First-principles data

HSE06+D3 gives monoclinic Al2Ag2Te3S [No. 5] a calculated band gap of 2.25 eV.

r²SCAN predicts that MgWB4 [Immm] has a calculated band gap of 0.00 eV.

HSE predicts that monoclinic Sc2Y2C3 [No. 12] has a calculated band gap of 0.00 eV.

HSE predicts that triclinic SnAg2SrSeS3 [No. 1] has a calculated band gap of 0.95 eV.

HSE gives triclinic VZnP2O7 [No. 2] a calculated band gap of 2.62 eV.

r²SCAN predicts that orthorhombic AlCu14Si [No. 38] has a calculated band gap of 0.00 eV.

r²SCAN gives hexagonal TiLa3As5 [No. 193] a calculated band gap of 0.00 eV.

r²SCAN+rVV10 gives orthorhombic NbTe3 [No. 63] a calculated band gap of 0.00 eV.

optB88-vdW+U gives triclinic C14H22CuN4 [No. 2] (under 1 GPa pressure) a calculated band gap of 1.63 eV.

HSE gives orthorhombic C4H14F5InN2 [No. 72] a calculated band gap of 7.48 eV.

r²SCAN+D3(BJ) gives MgCd3Te4 [R3m] a calculated band gap of 1.52 eV.

HSE06, corrected for spin-orbit coupling gives orthorhombic Cu2Cs3I5 [No. 62] a calculated band gap of 3.55 eV. Measurements on it find an optical gap of 4.25 eV (as the lowest-energy peak, at 10 K, by photoluminescence excitation spectroscopy, on a single crystal).